Simulation summary

Calculations on BaIr2Cu in R3m (-3.6% biaxial strain in the (0001) plane) with HSE yield a lowest zone-center optical phonon frequency (negative if imaginary) of 59.88 cm⁻¹.
With r²SCAN, we obtain for BeCdGe2Bi4 in I-4 a lowest zone-center optical phonon frequency (negative if imaginary) of 32.77 cm⁻¹.
Calculations on CuInTe2 in I-42d (no spin) with HSE06+D3 yield a computed min. direct gap of 1.21 eV and a ρ of 6.21 g/cm^3. In experiments on CuInTe2 (I-42d), the band gap is 0.95 eV and the density is 6.02 g/cm³ (298 K).
With r²SCAN, we obtain for Cu2HgO4 in I41/amd a phonon frequency ω of the mode with the highest Raman intensity of 623 cm⁻¹, a Raman peak area percent (strongest line) of 64, a scattering efficiency of the strongest Raman line of 6900 ×10⁻⁹ per cm per sr, a differential Raman cross section per unit volume summed over all lines of 11000 ×10⁻⁹ per cm per sr and an average electronic dielectric constant of 8.23.
With r2SCAN+rVV10, we obtain for the (101) face of Sr2Sb in I4/mmm (terminated by half a plane of Sr over Sr and Sb) an outward relaxation of surface Sr atoms relative to the slab center of 0.44 Å.
Calculations on La2Cu2Au3 in C2/m (at 2 GPa) with r²SCAN yield a lattice parameter a of 10.11 Å, a b lattice parameter of 4.156 Å, a cell parameter along the c axis of 7.292 Å, a ρ of 11.55 g/cm^3, a mean nearest-neighbour (NN) spacing of 2.775 Å and a shortest Cu nearest-neighbour distance of 2.705 Å.
With PBE0, we obtain for Li on Zn's site next to Si on Ga's site in InGaZnO4 in P2/m (an ordered alloy) a (1+/0) charge transition level above the VBM of 0.78 eV.
Calculations on Fe5Be in Cmmm with r²SCAN yield a maximum local magnetic moment of 2.72 μB, a saturation magnetization of 2.21 T, a modulus of the electron spin polarization P(EF) of 21 % and a min(E_non-FM) − EFM of 145 meV per magnetic atom.
Calculations on SrPd2SnBi in P4/nmm with r²SCAN yield a mean net atomic charge of Sr from Bader analysis of 1.43 e, a mean net atomic charge of Pd from Bader analysis of -0.75 e, a mean net atomic charge of Sn from Bader analysis of 0.19 e and a mean net atomic charge of Bi from Bader analysis of -0.11 e.
With r²SCAN, we obtain for Ga5P3Se2S in Pmm2 a vibrational free energy at 50 K of 40 meV/atom, a vibrational free energy at 100 K of 37 meV/atom, a vibrational free energy at 200 K of 21 meV/atom, a vibrational free energy at 600 K of -125 meV/atom and a vibrational free energy at 1000 K of -342 meV/atom.
With GGA-PBEsol, we obtain for SnTiGe2Te2 in P4mm (+1.2% uniaxial strain along [001]) an average strain perpendicular to the loading direction of -0.362 %.
Calculations on C7H3NO4Pb in P21/c with HSE yield a computed energy gap of 3.90 eV.
With r²SCAN, we obtain for Fe3Zn4 in P63/m a worst-axis resistivity scaling figure of merit ρ0 × λ of 43.0 ×10⁻¹⁶ Ω m².
With r²SCAN, we obtain for Ti3C2O in C2/m a rigidity modulus of 174 GPa, an elastic modulus of 424 GPa, a Poisson ratio of 0.22, a ρ of 5.07 g/cm^3, a modulus of hydrostatic compression of 250 GPa and a universal anisotropy index (5G_V/GR + KV/KR − 6) of 0.00.
With r²SCAN, we obtain for NiGe6 in P-3m1 a ρ of 5.74 g/cm^3, an energy above the lowest-energy combination of other phases of 48 meV/atom, a cohesive energy (E_coh) of 4.02 eV per atom and a DOS at EF of 0.14 per eV per atom.
With r2SCAN+rVV10 shifted to the HSE06 gap, we obtain for Tl5GaCl8 in F-43m an E_onset (direct absorption, α = 10/μm) of 4.63 eV, an α_dir(589 nm) of 0.00 per μm and a maximum theoretical PV efficiency for a 0.5-micrometer-thick absorber (direct absorption only) of 0.0 %.
With r2SCAN+rVV10 with HSE06 band edges, we obtain for Nb2O5(111) [C2/c] on Zn3Mo2O9(10-2) [P21/m] a valence-band offset (Nb2O5 minus Zn3Mo2O9) of -0.81 eV and a conduction-band offset (Nb2O5 minus Zn3Mo2O9) of -1.11 eV.
With HSE, we obtain for ordered Nb3Te0.5S0.5 in Pm-3 (1 + 1 superlattice) an enthalpy of formation of -0.24 eV per atom.
Calculations on Sb4Al4P3As5 in Cm with r²SCAN yield a lowest zone-center optical phonon frequency (negative if imaginary) of 24.48 cm⁻¹.
With r2SCAN+rVV10, we obtain for amorphous Ti0.53Nb0.37La0.1O2.135 (remark: a learned potential made the glass) a harmonic phonon specific heat at 100 K of 0.212 J/(g K), a harmonic phonon specific heat at 150 K of 0.328 J/(g K), a harmonic phonon specific heat at 200 K of 0.418 J/(g K), a harmonic phonon specific heat at 250 K of 0.486 J/(g K), a harmonic phonon specific heat at 300 K of 0.536 J/(g K) and a harmonic phonon specific heat at 400 K of 0.602 J/(g K).
With r²SCAN, we obtain for SrSc2F8 in C2/m (at 300 K) a cubic force at classical thermal amplitudes (% of harmonic) of 16, a 4ph percentage of the scattering rate of heat-carrying modes of 11 and a wave-like tunneling share of κL in percent of 24.
Calculations on La2AuZn4Si3 in P-4m2 with r²SCAN yield an imaginary part of the interband dielectric function at 0.5 eV of 43, an imaginary part of the interband dielectric function at 0.75 eV of 31, an imaginary part of the interband dielectric function at 1 eV of 33, an imaginary part of the interband dielectric function at 1.25 eV of 29, an imaginary part of the interband dielectric function at 1.5 eV of 26 and an imaginary part of the interband dielectric function at 2 eV of 25.
Calculations on Mn4Ni15Si in P4/mmm with r²SCAN yield a Mn 3d partial density of states at the Fermi level per eV per Mn atom of 0.16, a Ni 3d partial density of states at the Fermi level per eV per Ni atom of 0.46 and a Si 3p partial density of states at the Fermi level per eV per Si atom of 0.20.
Calculations on Zr2AuAl3 in R-3m with r²SCAN yield a density of states N(E) averaged over approximately EF ± 0.4 eV of 0.661 states/eV per atom.
With PBEsol+DMFT, we obtain for Sc substituting for Zr in ZrNbAl4 in F-43m (1 in 4) a largest lasting magnetic moment of any d shell in the paramagnetic regime of 0.091 μB and a highest instantaneous on-site magnetic moment of the d electrons of 1.749 μB.
With GGA-PBEsol, we obtain for AgPSe in Pnma (+1.6% biaxial strain in the (001) plane, other dimensions held) a density of states N(E) averaged over approximately EF ± 0.4 eV of 0.172 states/eV per atom, an E(ε) − E(0) of 4.154 meV/atom and a half-trace of the in-plane stress tensor (compression negative) of 1.865 GPa.
With r2SCAN+rVV10, we obtain for Sn2Se3S in P-1 a ΔE_hull of 10 meV/atom, a cohesive energy (E_coh) of 3.47 eV per atom, a ρ of 5.39 g/cm^3 and an E_form (SOC) of -0.448 eV per atom.
Calculations on LaNi2Ga2 in I4/mmm with r²SCAN yield an imaginary part of the interband dielectric function at 0.5 eV of 66, an imaginary part of the interband dielectric function at 0.75 eV of 39, an imaginary part of the interband dielectric function at 1 eV of 28, an imaginary part of the interband dielectric function at 1.25 eV of 21, an imaginary part of the interband dielectric function at 1.5 eV of 20 and an imaginary part of the interband dielectric function at 2 eV of 16.
Calculations on the (101) face of CuScOSe in P4/nmm (terminated by Sc over CuO, from the bulk band edges) with HSE yield a surface IP of 4.24 eV.
Calculations on Li2CuSb in F-43m with r²SCAN yield a vibrational free energy at 50 K of 38 meV/atom, a vibrational free energy at 100 K of 34 meV/atom, a vibrational free energy at 200 K of 17 meV/atom, a vibrational free energy at 298 K of -10 meV/atom, a vibrational free energy at 600 K of -135 meV/atom and a vibrational free energy at 1000 K of -359 meV/atom.
Calculations on MgAg3Zn2 in Cmmm with r²SCAN yield a worst-axis resistivity scaling figure of merit ρ0 × λ of 12.3 ×10⁻¹⁶ Ω m².
With PBEsol+DMFT, we obtain for Sc3Ni2Zn in P4/mmm a largest lasting magnetic moment of any d shell in the paramagnetic regime of 0.063 μB, a highest instantaneous on-site magnetic moment of the d electrons of 1.013 μB and a quasiparticle mass renormalization of 1.104.